DFT results

| Crystal | Space group | System | Theory | Remark | Result | expt. |
|---|---|---|---|---|---|---|
| aluminum orthoborate | Pna21, orthorhombic | - | r²SCAN | - | formation energy -2.9 eV per atom | - |
| Ce4N2Se3 | C2/c, monoclinic | at 300 kelvin | r²SCAN | - | median free path (heat carriers) 27 nm; median speed (heat carriers) 2.1 km/s; median lifetime (heat carriers) 11 ps | - |
| Sn2ZrO4 | P42/mbc | - | GGA-PBEsol | - | static dielectric constant 18 | - |
| AlGaBi2S4 | C2/m, monoclinic | - | HSE | - | calculated band gap 0.0 eV | - |
| Hg2CrTa2S6 | C2/m, monoclinic | - | r2SCAN+rVV10 | - | volume 23 Å³ per atom | - |
| TiMoTaC3 | C2/m, monoclinic | - | DFT-LDA | doubtful: it includes the strain energy of another functional's geometry | energy relative to the Imm2 order 3.343 meV/atom | - |
| Y4GeO8 | Pnma | at 300 K | r²SCAN | - | lattice thermal conductivity 3.6 W/(m K); isotopically pure lattice thermal conductivity 3.6 W/(m K); lattice thermal conductivity in 100 nm grains 2.9 W/(m K); lattice thermal diffusivity 1.5 mm²/s; isochoric heat capacity 2.39 MJ/(m³ K); heat capacity weighted anharmonic linewidth percent of frequency 2.0 | - |
| thiospinel copper cobalt sulfide | - | - | r²SCAN | - | field gradient Vzz (Cu) 0.00 ×10²¹ V/m²; field gradient Vzz (Co) -2.52 ×10²¹ V/m²; field gradient's asymmetry (Co) 0.00; quadrupole coupling size (Co) 25.6 MHz; highest NQR line (Co) 5.48 MHz; field gradient Vzz (S) 0.43 ×10²¹ V/m² | - |
| C2/c Nb2O5(100) on P212121 GeF2(100) | - | - | r2SCAN+rVV10 with HSE06 band edges | - | valence offset (film less substrate) -2.43 eV; conduction offset (film less substrate) -3.46 eV | - |
| Sn4GeS4Se6 | P3m1, trigonal | Vac(S)^0 defect (site 1 of 4), supercell size: 45 atoms | r2SCAN+D3(BJ)-ATM | doubtful: the cell, or its vacuum, may be too small for this result | calculated widest gap near the Fermi level 0.458 eV; calculated gap between filled and empty levels 0.458 eV | - |
| MgAl10O16 | R3m | at 600 K | r²SCAN | - | frequency below which heat is carried in 100 nm grains (50%) 142 cm-1; frequency below which heat is carried in 100 nm grains (90%) 282 cm-1 | - |
| a-SiO2/largely crystalline HfO2 with a dipole layer of mixed oxide, 50% Ga plus 50% V | - | - | r²SCAN | a learned potential made the glass | threshold shift -0.063 V; added thickness 2.847 Å; energy per cation from its crystalline oxide 0.064 eV | - |
| Li2In2SiS6 | Cc | - | optB86b-vdW | - | lattice constant a 12.109 Å; lattice constant b 6.999 Å; lattice constant c 12.099 Å; cell angle β 110.32 degrees | a = 12.074, b = 7.022, c = 12.08 Å (single crystal, 296 K, single-crystal diffraction, on the paper's own axes) |
| silver zinc phosphate | P21, monoclinic | C(O) defect, Wyckoff position 2a (0.33, 0.47, 0.16) | HSE | - | transition level above valence band (-1/-2) 3.24 eV; transition level below conduction band (-1/-2) 0.65 eV | - |
| CuGe2P3 | Imm2, orthorhombic | - | PET-MAD-S 1.6 (machine-learned potential) | - | formation energy -0.1 eV per atom | - |
| Y3ScRu8 | R3m | - | r²SCAN | - | elastic constant (C11) 226 GPa; elastic constant (C12) 153 GPa; elastic constant (C13) 139 GPa; elastic constant (C33) 239 GPa; elastic constant (C44) 26.1 GPa; elastic constant (C14) -16.7 GPa | - |
| HgZnTe2 | P-4m2, tetragonal | -1.5% isotropic strain within the (001) plane | r²SCAN | - | lattice constant a 4.404 Å; lattice constant c 6.491 Å; density 6.875 g/cm³; mean distance to the nearest neighbour 2.696 Å; shortest distance from Hg to its first shell of neighbours 2.821 Å; longest distance from Hg to its first shell of neighbours 2.821 Å | - |
| Bi2CdRhO6 | R3, rhombohedral | - | r²SCAN | - | states at the Fermi level per eV per atom of its element (Bi 6s) 0.049; states at the Fermi level per eV per atom of its element (Bi 6p) 0.036; states at the Fermi level per eV per atom of its element (Cd 4d) 0.009; states at the Fermi level per eV per atom of its element (Rh 4d) 0.66; states at the Fermi level per eV per atom of its element (O 2p) 0.13 | - |
| ScGaO3 | C2/c, monoclinic | n-type carriers | HSE06 with spin–orbit coupling | - | highest power factor over relaxation time (300 K) 2.8 ×10¹⁰ W/(m K² s); highest power factor over relaxation time (600 K) 7.7 ×10¹⁰ W/(m K² s); highest power factor over relaxation time (900 K) 14 ×10¹⁰ W/(m K² s) | - |
| Zr2Co2Zn | Immm, orthorhombic | - | r2SCAN with spin–orbit coupling | - | orbital moments (spins along b, Zr) -0.002 μB; orbital moments (spins along b, Co) 0.042 μB | - |
| Mg2Si2As3P | C2 | - | r2SCAN+rVV10 | - | shear modulus 33 GPa; Young's modulus 85 GPa | - |
| Na2Cu2ThSe4 | C2/m, monoclinic | - | r²SCAN | - | mean Bader charge (Na) 0.87 e; mean Bader charge (Cu) 0.32 e; mean Bader charge (Th) 2.17 e; mean Bader charge (Se) -1.14 e | - |
| Si8Ge3C3Sn2 | Pm | at 1.5 GPa | r²SCAN | - | volume 18 Å³ per atom | - |
| MnS2 | P-3m1 | - | r2SCAN+rVV10 | - | volume 18 Å³ per atom | MnS2 (Pa-3): volume = 18.76 Å³/atom (diffraction) |